| Compound | Symmetry | System | Method | B$_0$ [GPa] | measured |
|---|---|---|---|---|---|
| IrOsLuB$_2$ | No. 15 | - | r²SCAN | 210 | - |
| BeHf$_2$B$_3$ | No. 194 | - | r²SCAN | 222 | - |
| cristobalite-like boron orthophosphate | - | - | PET-OMAD-S (machine-learned potential) | 55 | bulk modulus = 56 GPa (powder, high-pressure X-ray diffraction) |
| Al$_2$InN$_3$ | No. 156 | - | GGA-PBEsol | 173 | - |
| antifluorite dirubidium selenide | - | - | GGA-PBEsol | 16 | - |
| AlB2As3 | I-4m2 | - | GGA-PBEsol | 109 | - |
| hcp yttrium | No. 194 | - | GGA-PBEsol | 42 | bulk modulus = 41.2 GPa (hexagonal) |
| Pt$_3$Hf$_5$Si$_8$ | No. 6 | - | PET-OMAD-S (machine-learned potential) | 147 | - |
| Sn$_2$PtFeTa$_2$ | No. 160 | - | r²SCAN | 180 | - |
| Zr6NiAl2 | P-62m | - | r²SCAN | 109 | - |
| Pd$_2$YSi$_2$ | No. 139 | - | PET-OMAD-S (machine-learned potential) | 134 | - |
| fcc copper | - | - | EAM (force field) | 138 | bulk modulus = 137.8 GPa |
| β-cristobalite silicon(IV) oxide | No. 122 | - | GGA-PBEsol | 23 | SiO2 (amorphous, fused silica): bulk modulus = 37 GPa (298 K, adiabatic) |
| NiHgO$_2$ | No. 166 | - | r2SCAN+U | 128 | - |
| 2H-SnS2 | P-3m1 | at 1.5 GPa | PBE+D3(BJ) | 49 | SnS2 (P-3m1) at ambient pressure: bulk modulus = 27.9 GPa |
| NiScP | No. 62 | - | r²SCAN | 158 | - |
| half-Heusler InLiSi | - | - | GGA-PBEsol | 55 | - |
| ordered Ba$_{0.25}$Sr$_{0.75}$O | No. 221 | - | GGA-PBEsol | 88 | - |
| RuVSi | No. 216 | - | PET-OMAD-S (machine-learned potential) | 202 | - |
| delafossite copper scandium oxide | No. 166 | - | LDA | 163 | - |
| ZrTi2B6 | R-3m | - | GGA-PBEsol | 257 | - |
| Ti$_2$N$_2$IF | No. 11 | - | r2SCAN+rVV10 | 51 | - |
| B$_2$AlN$_3$ | No. 119 | - | GGA-PBEsol | 302 | - |
| Ga$_3$Eu$_2$Ge | No. 187 | - | r²SCAN | 54 | - |
| InAg$_2$Mg | No. 225 | - | GGA-PBEsol | 84 | - |
| Nd2CoAlO6 | R-3 | - | r2SCAN+U | 209 | - |
| MoNb | No. 11 | - | PET-OMAD-S (machine-learned potential) | 201 | - |
| ScCaSiB$_7$ | No. 26 | - | r²SCAN | 150 | - |
| cubic boron nitride | - | - | GGA-PBEsol | 386 | bulk modulus = 387 GPa (cubic) |
| ordered AlP$_{0.5}$Sb$_{0.5}$ | No. 115 | -0.75% uniaxial strain parallel to [001] | GGA-PBEsol | 68 | - |
| stannite-type copper magnesium tin selenide | - | - | r²SCAN | 59 | - |
| Y3V2N6 | I4/mmm | - | r²SCAN | 191 | - |